Simulation summary

Compound, Symmetry, Method, Emission energy Eem of Mn²⁺ [eV]
Ca2Sn3O8, R-3m, "a hybrid's calculation of manganese's light (HSE06 ΔSCF on r2SCAN+U's structure, scaled to measurement)", 2.018